First-principles data

Sc2Sn3Bi in I4_1/amd, no. 141
functional: r²SCAN
energy above hull: 82 meV/atom
cohesive energy: 3.79 eV/atom
states at Fermi level: 0.40 per eV per atom
unenhanced Sommerfeld coefficient: 5.64 mJ/(mol K²)
density: 7.34 g/cm³
formation energy with spin-orbit coupling: -0.428 eV/atom

Ti2Co in I4/mcm, no. 140
functional: PBEsol+DMFT
electronic heat capacity coefficient γ: 10.983 mJ/(mol K²)
measured: Ti2Co (Fd-3m): Sommerfeld coefficient = 5.85 mJ/(mol K²) (by heat capacity, on a single crystal)

Ca3AsP in P2_1/c, no. 14
functional: r2SCAN+rVV10
vibrational entropy (50 K): 13.5 J/(mol K)
vibrational entropy (100 K): 50.5 J/(mol K)
vibrational entropy (200 K): 116.0 J/(mol K)
vibrational entropy (298 K): 161.0 J/(mol K)
vibrational entropy (600 K): 245.5 J/(mol K)
vibrational entropy (1000 K): 308.5 J/(mol K)

Rh5Co in P4/mmm, no. 123, at 6 GPa
functional: PBEsol+DMFT
electronic heat capacity coefficient γ: 34.290 mJ/(mol K²)

Ag4TeO5 in I4/m
functional: r²SCAN
vibrational entropy (50 K): 47 J/(mol K)
vibrational entropy (100 K): 117 J/(mol K)
vibrational entropy (200 K): 226 J/(mol K)
vibrational entropy (298 K): 305 J/(mol K)
vibrational entropy (600 K): 463 J/(mol K)
vibrational entropy (1000 K): 587 J/(mol K)

Ba2Pd2Sn in Fdd2, no. 43
functional: r²SCAN
energy above hull: 0.0 meV/atom
cohesive energy: 3.87 eV/atom
states at Fermi level: 0.07 per eV per atom
unenhanced Sommerfeld coefficient: 0.80 mJ/(mol K²)
density: 7.06 g/cm³
formation energy with spin-orbit coupling: -0.759 eV/atom

Sc2Pd9Sb in P4/mmm
functional: r²SCAN
energy above hull: 3 meV/atom
cohesive energy: 4.68 eV/atom
states at Fermi level: 0.19 per eV per atom
unenhanced Sommerfeld coefficient: 5.4 mJ/(mol K²)
density: 10.21 g/cm³
formation energy with spin-orbit coupling: -0.712 eV/atom

CsAg2VSe3S in C2, no. 5
functional: r2SCAN+rVV10, harmonic, at constant volume
harmonic heat capacity at 298 K by r2SCAN: 188.0 J/(mol K)